Simulation summary

[WC] AgKCsSb (P2₁/m), -1.2% (001) biaxial strain: theoretical band gap = 1.05 eV
[PBEsol+D3(BJ)] CsH₂N (P2₁/m): theoretical band gap = 1.99 eV
[WC] ZnLiNaS₂ (P3m1), -0.75% (0001) biaxial strain: theoretical band gap = 1.78 eV; vs expt.: unstrained ZnLiNaS2 (alloy, P-3m1): band gap 3.41 eV (UV-Vis transmission)
[GW (G₀W₀@r²SCAN)] MoTaSr₂O₆ (I4/m): theoretical band gap = 1.79 eV